First-principles data

Within r2SCAN+rVV10 with HSE06 band edges, BiI3 on InSe (remark: this method failed a lab check: barrier for holes) is found to have a ΔE$_v$ (InSe relative to BiI$_3$) of 0.319 eV.
Within r2SCAN, Ca$_3$In$_{12}$Ga (P4/mmm) is found to have a spectral width of the indefinite-permittivity range of 0.00 eV and an average interband ε₂ between 800 and 2500 nm of 88.
Within r2SCAN+U and HSE06, wurtzite CoO is found to have a largest longitudinal component of the piezoelectric stress tensor in any direction of 0.77 C m⁻², an effective d$_{33}$ along the optimum direction of 7.7 pC/N, a largest piezoelectric shear constant d of 10.9 pC/N, a magnitude of the hydrostatic piezoelectric coefficient d$_h$ of 0.0 pC/N, a largest longitudinal piezoelectric voltage constant of 95.6 mV m/N and a maximum thickness-mode electromechanical coupling coefficient k_t² of 3.7 %.
Ba$_2$AlV$_2$F$_{11}$ (P3$_2$) was studied in r2SCAN+U, where its rate of change of the band gap with pressure equals 23.1 meV/GPa, its theoretical hydrostatic deformation potential of the gap (dE_g/dlnV) equals -1.25 eV, its theoretical logarithmic volume derivative of the minimum direct bandgap equals -2.41 eV, its volume dependence of the magnetic moment, ∂ln m/∂ln V equals 0.08 and its modulus of hydrostatic compression equals 53.9 GPa.
Within r2SCAN, KTaN$_2$ (I$\bar{4}$2d) is found to have a volume of 18.4 Å^3/atom.
Within r2SCAN, Mo$_2$Mn$_3$Fe (P6$_3$/mmc) is found to have a ħω_p of 2.48 eV, a root-mean-square Fermi velocity of 1.99 ×10⁵ m/s, a product of resistivity and mean free path of 17.1 ×10⁻¹⁶ Ω m², a minimum plasma frequency of 2.30 eV, a maximum Drude plasma frequency of 2.82 eV and a ρλ product along the best axis of 13.0 ×10⁻¹⁶ Ω m².
Within r2SCAN, Cu$_3$Al(010) surface (Pmmn) (terminated by CuAl over 2 Cu) is found to have a work function φ of 4.40 eV.
Within HSE06 + SOC, holes in stannite Cu2ZnSiS4 (I-42m) is found to have a Seebeck coefficient S at T = 900 K and doping concentration 1e+18 cm⁻³ of 758 uV/K, a Seebeck coefficient S at T = 900 K and doping concentration 1e+19 cm⁻³ of 560 uV/K, a Seebeck coefficient S at T = 900 K and doping concentration 1e+20 cm⁻³ of 366 uV/K and a Seebeck coefficient S at T = 900 K and doping concentration 1e+21 cm⁻³ of 193 uV/K.
A substitutional Zn impurity at the B site in BaB2VO6 (No. 148) (sublattice concentration 1/8) was studied in r2SCAN+rVV10, where its energy of substitution equals 3.97 eV.
Within r2SCAN, Hf$_4$CuSi$_3$ (Pmm2) is found to have a mean Hf Bader volume of 14.9 Å^3, a mean Cu Bader volume of 17.4 Å^3 and a mean Si Bader volume of 19.7 Å^3.
Ge$_4$Si$_5$O$_{18}$ (C2) was studied in HSE06, where its theoretical smallest valence-to-conduction band separation at the same k-point equals 6.69 eV.
Within r2SCAN+rVV10 shifted to the HSE06 gap, HgPdSe$_2$ (C2/m) is found to have a theoretical absorption edge offset above E$_g$ of 0.79 eV, a direct absorption edge (α = 10 μm⁻¹) of 2.16 eV, an α$_{dir}$(589 nm) of 6.5 per μm and an ideal PCE at 0.5 μm absorber thickness (direct transitions only) of 12.1 %.
A S$_{F}$ center in SrZnF$_4$ (I4$_1$/a) was studied in r2SCAN with HSE06 band edges (remark: further charges may be stable), where its unpaired electron count at charge +3 equals 0.00, its unpaired electron count at charge +1 equals 0.00, its unpaired electron count at charge 0 equals 1 and its unpaired electron count at charge -1 equals 0.00.
Within r2SCAN, LiAlTi2O6 (Pmm2) is found to have a volume of 12.8 Å^3/atom.
Within r2SCAN, LuYO3 (Pnma) is found to have a mean Lu Bader volume of 11.5 Å^3, a mean Y Bader volume of 13.0 Å^3 and a mean O Bader volume of 14.3 Å^3.
MnCoAs$_6$ (C2/m) was studied in r2SCAN, where its ΔE$_f$ equals -0.21 eV per atom.
Within RPBE, TbVO$_4$ (I4$_1$/amd) is found to have a bulk modulus B of 113 GPa. In experiments on it, the bulk modulus is 122 GPa (zircon, powder, 300 K, high-pressure synchrotron XRD).
Within r2SCAN, apatite-type Ba$_2$La$_3$Si$_3$O$_{12}$F is found to have a √⟨u_c²⟩ of O at 298 K of 0.093 Å, a r.m.s. amplitude of thermal vibration of O transverse to the c-axis at T = 298 K of 0.097 Å, a √⟨u_c²⟩ of F at 298 K of 0.183 Å and a r.m.s. amplitude of thermal vibration of F transverse to the c-axis at T = 298 K of 0.095 Å.
Within r2SCAN, Pd$_5$Ag$_2$Au$_2$ (P$\bar{1}$) is found to have an elastic tensor component C$_{44}$ of 52.2 GPa, an elastic tensor component C$_{55}$ of 54.2 GPa, an elastic tensor component C$_{66}$ of 41.2 GPa, an elastic tensor component C$_{14}$ of -5.3 GPa, an elastic tensor component C$_{15}$ of 6.7 GPa and an elastic tensor component C$_{16}$ of 20.0 GPa.
TbAl$_3$(BO$_3$)$_4$ (R32) was studied in r2SCAN (remark: signs depend on the cell's orientation), where its ionic part of the EO coefficient r$_{11}$ equals -0.68 pm/V and its ionic part of the EO coefficient r$_{41}$ equals -0.12 pm/V.
Within r2SCAN, CrPd6Ga (P4/mmm) is found to have a ΔE$_f$ of -0.30 eV per atom.
inverse spinel CoFe$_2$O$_4$ (Imma) was studied in r2SCAN0, where its isotropic shear modulus equals 80.5 GPa, its polycrystalline elastic modulus E equals 214 GPa and its isotropic Poisson's ratio equals 0.330. As measured, CoFe2O4 (Fd-3m) has a Poisson's ratio of 0.307 (polycrystal, 95% dense, ultrasonic longitudinal and transverse speeds).
Within r2SCAN, KSc(SeO3)2 (Pnma) is found to have a theoretical bandgap of 4.30 eV. Experimentally, it has an optical gap of 5.4 eV (298 K, UV-vis diffuse reflectance).
Mg2Cd3S2Se3 (R3m) was studied in PET-OMAD-S (machine-learned potential), where its ΔE$_f$ equals -0.87 eV per atom.
rhombohedral BiI$_3$ was studied in PET-OMAD-S+D3(BJ) (machine-learned potential), where its Voigt–Reuss–Hill shear modulus equals 8.39 GPa, its isotropic Young's modulus in the Voigt–Reuss–Hill (VRH) scheme equals 21.55 GPa, its elastic tensor component C$_{11}$ equals 28.20 GPa, its elastic tensor component C$_{12}$ equals 10.00 GPa, its elastic tensor component C$_{13}$ equals 11.31 GPa and its elastic tensor component C$_{33}$ equals 28.02 GPa.
The (201) surface of VMn2C (Pnma) was studied in r2SCAN, where its surface formation energy equals 2.77 J m-2.
Cs$_3$MnCl$_7$ (P4/mbm) was studied in r2SCAN+U+rVV10, where its volume equals 30.9 Å^3/atom.
MoCo5PtAl (Amm2) was studied in MACE-MPA-0 (machine-learned potential), where its bulk modulus B equals 211 GPa.
Within r2SCAN, Ta5GaP2 (I4/mcm) is found to have a V$_{zz}$ at the Ga nucleus of 2.06 ×10²¹ V/m², an asymmetry parameter η of the Ga EFG tensor of 0.00, a Ga quadrupolar coupling magnitude of 8.53 MHz, a highest Ga NQR frequency of 4.26 MHz, a V$_{zz}$ at the P nucleus of 1.79 ×10²¹ V/m² and an asymmetry parameter η of the P EFG tensor of 0.17.
TiPtNiZn (I-4m2) was studied in LAK, where its average Fermi velocity equals 2.131 10⁵ m/s.
Nb$_2$Ge (I4/mcm) was studied in r2SCAN, where its average QTAIM charge of Nb equals 0.63 e and its average QTAIM charge of Ge equals -1.27 e.
Within r2SCAN, V$_5$Zn (C2/m) is found to have a real part of the relative permittivity at 633 nm of -2.2 and an Im(ε) at 633 nm of 26.